First-principles data

- tetragonal K2SrHfH8 (No. 82): DFT-r2SCAN energy separation between the two highest valence bands 0.00 eV
- monoclinic Sc8AgGa2 (No. 12): DFT-r2SCAN V/N 22.1 Å^3/atom
- orthorhombic Ca2Ag2Zn (No. 71), neutral V_Ca: DFT-r2SCAN change in total supercell magnetisation on introducing a vacancy 0.00 μB
- rhombohedral Ca2MnPuO6 (No. 148): r2SCAN+U Mn spin moment magnitude (with SOC) 2.80 μB, Pu spin moment magnitude (with SOC) 3.29 μB, total spin moment M_spin with spin–orbit coupling (SOC) 6.83 μB per formula unit
- orthorhombic Cs2CoCrSe4 (No. 70): r2SCAN+rVV10 d_NN(Cr–Se) 2.33 Å, d_NN(Co–Se) 2.36 Å, d_NN(Cs–Se) 3.66 Å
- rhombohedral Sc4RhZnGa2 (No. 166): DFT-r2SCAN mean ε2 over 800–2500 nm (interband only, no Drude term) 28
- Ba4PdP2 (I-42d): r2SCAN+rVV10 and r2SCAN effective LO phonon energy ħω_LO 23 meV
- tetragonal Ag2CuSbTe4 (No. 121): r2SCAN+rVV10 Sb 5p orbital occupancy per atom 2.8, Te 5s orbital occupancy per atom 1.8, barycentre of the filled part of the Te 5s band referenced to the Fermi energy -11.53 eV, Te 5p orbital occupancy per atom 4.5, barycentre of the filled part of the Te 5p band referenced to the Fermi energy -3.00 eV
- Zr2TiRh2In3 (Amm2): DFT-r2SCAN enthalpy of formation -0.63 eV per atom
- Rb3Ca(AsO4)2 (C2/m): DFT-r2SCAN principal EFG component V_zz at the Ca site 0.50 ×10²¹ V/m², Ca-site field-gradient asymmetry parameter 0.30, absolute value of eQV_zz/h at the calcium nucleus 0.493 MHz, highest Ca NQR frequency 0.105 MHz, principal EFG component V_zz at the As site 2.79 ×10²¹ V/m², As-site field-gradient asymmetry parameter 0.11
- rhombohedral La8GeBi3Te4 (No. 166): r2SCAN+rVV10 absolute value of eQV_zz/h at the bismuth nucleus 44.0 MHz, highest Bi NQR frequency 7.18 MHz
- Nb2RhCu3Al2 (P3m1): r2SCAN+SOC density of electronic states g(E) within roughly 0.2 eV on either side of the Fermi level 0.439 states/eV per atom
- trigonal ordered Ba0.25Ca0.75Al2 (No. 156): DFT-r2SCAN Ba 5d PDOS at E_F (states/eV/Ba atom) 0.51, Ca 3d PDOS at E_F (states/eV/Ca atom) 0.41, Al 3p PDOS at E_F (states/eV/Al atom) 0.36
- triclinic C28H12F4N4O2S2 (No. 2): r2SCAN+rVV10 hull distance 408 meV/atom, atomisation energy per atom 5.42 eV per atom, ρ_calc 1.71 g/cc
- Tl3PaGe2Te6 (C2/m): r2SCAN+rVV10 calculated minimum direct band gap 0.87 eV, calculated E_g (with SOC) 0.65 eV
- olivine-type LiInGeO4: DFT-r2SCAN net magnetization 0.00 Bohr magnetons per atom
- amorphous La2O3, Pt on La's site, mean over sites: DFT-HSE06 (remark: this method missed its lab check; a learned potential made the glass) ε_vert(-3→-2) − E_VBM 1.13 eV, unrelaxed charge transition level, energy below E_CBM, -3 → -2 in the -3 geometry 3.61 eV
- orthorhombic Sr6In2Ga (No. 69): DFT-r2SCAN elastic stiffness C44 15.1 GPa, elastic stiffness C55 13.2 GPa, elastic stiffness C66 15.3 GPa
- HfZrSi2 (P21/m): DFT-r2SCAN V/N 17.3 Å^3/atom
- Mg3Sn (P63/mmc): r2SCAN, harmonic maximum phonon frequency (r2SCAN) 262 cm⁻¹, r2SCAN minimum phonon frequency ω_min over cell-doubling modes (< 0 if imaginary) 50 cm⁻¹, upper edge divided by lower edge of the lowest-frequency gap in the r2SCAN phonon spectrum (set to 1 without a gap) 1, square root of the one-axis MSD of tin atoms at 0 K calculated with the r²SCAN functional 0.044 Å, tin phonon band centre ω_av (r2SCAN) 83 cm⁻¹, mean force constant of Sn (r2SCAN) 55 N/m
- hexagonal PdCd2In (No. 194): DFT-r2SCAN Pd 4d PDOS at E_F (states/eV/Pd atom) 0.13, Cd 4d PDOS at E_F (states/eV/Cd atom) 0.007, In 5s PDOS at E_F (states/eV/In atom) 0.058, In 5p PDOS at E_F (states/eV/In atom) 0.50
- monoclinic LiCrP2O7 (lithium chromium pyrophosphate) (No. 4), (0 0 1)-oriented surface, O-terminated, with PO and O beneath, from the bulk band edges: r2SCAN+U surface ionization potential (IP) 9.30 eV
- cubic CaTe2 (No. 205), F_Te: DFT-HSE06 transition level ε(+1/−1) measured from the VBM 0.75 eV, transition level ε(+1/−1) measured down from the CBM 1.84 eV
- Ag3VTe4 (P-43m), -2% biaxial strain in the (110) plane: HISS lowest optical-branch frequency at the BZ center (negative for an imaginary mode) 32.49 cm⁻¹
- Na2BeSiS4 (I-4): DFT-r2SCAN principal EFG component V_zz at the Be site 0.163 ×10²¹ V/m², Be-site field-gradient asymmetry parameter 0.00, absolute value of eQV_zz/h at the beryllium nucleus 0.209 MHz, highest Be NQR frequency 0.104 MHz, principal EFG component V_zz at the Si site 1.13 ×10²¹ V/m², Si-site field-gradient asymmetry parameter 0.00
- tetragonal Sc6CoIr3Sn2 (No. 107): DFT-r2SCAN enthalpy of formation -0.84 eV per atom
- monoclinic Tl2MgSn2S6 (No. 12): DFT-HSE06 calculated E_gap 1.49 eV
- tetragonal CuBS2 (No. 122), p-type transport: PBEsol on HSE06 bands with spin–orbit coupling (remark: The power factor isn't converged with the carriers' mesh of wavevectors) drift mobility μ_a along a at T = 300 K 330 cm²/Vs, μ_drift (∥ c, 300 K) 450 cm²/Vs
- B20 RuGe (No. 198), +1.5% strain along [001], no Poisson relaxation: DFT-PBEsol (remark: doubtful: the gap is so narrow that the bands may be crossed or inverted) calculated minimum direct band gap 0.229 eV [experiment: unstrained RuGe (B20 cubic, P213): band gap = 0.15 eV (ceramic, electrical resistivity)]
- orthorhombic La3AlGe2 (No. 62): DFT-r2SCAN Néel temperature 99 K, magnetic transition temperature (MFA) 229 K, θ_CW 205 K, magnon energy bandwidth 357 meV
- hexagonal TiAuAl (No. 194): DFT-r2SCAN bulk modulus B 137 GPa
- monoclinic Y3IrZn3 (No. 12): DFT-r2SCAN enthalpy of formation -0.52 eV per atom